Benchmark for Magnéli phase Ti4O7

Formation energy. Calculations give -3.322 eV/atom with r2SCAN+D4, -3.354 eV/atom with DFT-LDA, -3.307 eV/atom with vdW-DF2, -3.231 eV/atom with HSEsol, -3.287 eV/atom with LAK, -2.979 eV/atom with BEEF-vdW, -2.967 eV/atom with PET-OMat (a learned potential that was trained on PBE), at its own relaxed structure and not DFT's, -3.209 eV/atom with vdW-DF3-opt2, -2.978 eV/atom with DFT (PBE), -3.275 eV/atom with optB88-vdW, -2.977 eV/atom with BEEF-vdW, with its ensemble's spread, -3.148 eV/atom with hybrid DFT (HSE06), -3.081 eV/atom with DFT (PBEsol) and -3.264 eV/atom with DFT (r2SCAN). Measurements give -3404.5 kJ/mol, or -3.2078 eV/atom (formation enthalpy, single crystal, 298.15 K, 3rd law equilibria) and -3389.6 kJ/mol, or -3.1937 eV/atom (formation enthalpy, 298 K).

Cohesive energy. Calculations give 6.78 eV/atom with DFT (r2SCAN) and 6.92 eV/atom with r2SCAN+rVV10. Experiment gives 6.5843 eV per atom (triclinic, 0 K).

Volume. Calculations give 10.44 Å³/atom with vdW-DF-cx, 10.38 Å³/atom with DFT (PBEsol), 10.65 Å³/atom with PBE0, 10.74 Å³/atom with DFT (PBE), 10.48 Å³/atom with revPBE+D3, 10.57 Å³/atom with MS2, 10.08 Å³/atom with DFT-LDA, 10.51 Å³/atom with PBE+D3, 10.55 Å³/atom with DFT (r2SCAN), 10.96 Å³/atom with revPBE, 10.84 Å³/atom with rVV10, 10.65 Å³/atom with hybrid DFT (HSE06), 10.81 Å³/atom with MACE-MPA-0 (a learned potential that was trained on PBE), at its own relaxed structure and not DFT's and 10.54 Å³/atom with r2SCANh. Experiment gives 10.56 Å³/atom (diffraction), 10.59 Å³/atom (diffraction), 10.60 Å³/atom (diffraction) and 10.57 Å³/atom (diffraction).

Density. Calculations give 4.3 g/cm³ with hybrid DFT (HSE06) and 4.34 g/cm³ with DFT (r2SCAN). Measurements give 4.32 g/cm³ (room-temperature triclinic, 298 K, X-ray density).